Molybdenum has a first ionization energy of 7.09 eV. Francium's first ionization energy is 4.07 eV. The element osmium has a first ionization energy of 8.44 eV. No's first ionization energy is 6.63 eV.